Simulation summary

PBEsol gives MnFeCo<sub>2</sub>Ni<sub>6</sub> (Pm, no. 6) a magnetic moment of 1.1 μB per atom.

r2SCAN predicts that LaFe2BiO6 (R-3) (remark: not the ground state) has a magnetic moment of 1.0 μB per atom.

LDA gives inverse Heusler Mn<sub>2</sub>RuSn (F-43m, no. 216) (-1% biaxial strain in the (111) plane) a magnetic moment of 1.6 μB per atom.

r2SCAN predicts that La<sub>4</sub>PN<sub>2</sub> (Cmcm, no. 63) has a magnetic moment of 0.1 μB per atom.

r2SCAN+rVV10 predicts that Ag<sub>2</sub>OF<sub>3</sub> (P-1, no. 2) has a magnetic moment of 0.0 μB per atom.

BEEF-vdW gives MgMnPt<sub>2</sub> (Cmmm, no. 65) a magnetic moment of 1.1 μB per atom.

Experimentally, NaCrSe2 (R-3m) at ambient pressure has a saturation moment per atom of 0.75 μB (single crystal, in a saturating field, 2 K, SQUID magnetometry). optPBE-vdW gives NaCrSe<sub>2</sub> (P-3m1, no. 164) (at 1.5 GPa) a magnetic moment of 0.8 μB per atom.

PBEsol predicts that Na<sub>2</sub>Zn<sub>11</sub>Al<sub>6</sub> (R-3m, no. 166) has a magnetic moment of 0.0 μB per atom.

r2SCAN+rVV10 predicts that Na₂SrPuSe₄ (P2/m) has a magnetic moment of 0.0 μB per atom.

HSE12 predicts that MnW<sub>3</sub>Co<sub>8</sub> (P-4m2, no. 115) has a magnetic moment of 1.7 μB per atom.

PBEsol gives RhNi<sub>2</sub>Co<sub>3</sub> (P4/mmm, no. 123) a magnetic moment of 1.2 μB per atom.

WC predicts that FePd4Au (Pmmm) (spins up-up-down-down) has a magnetic moment of 0.0 μB per atom.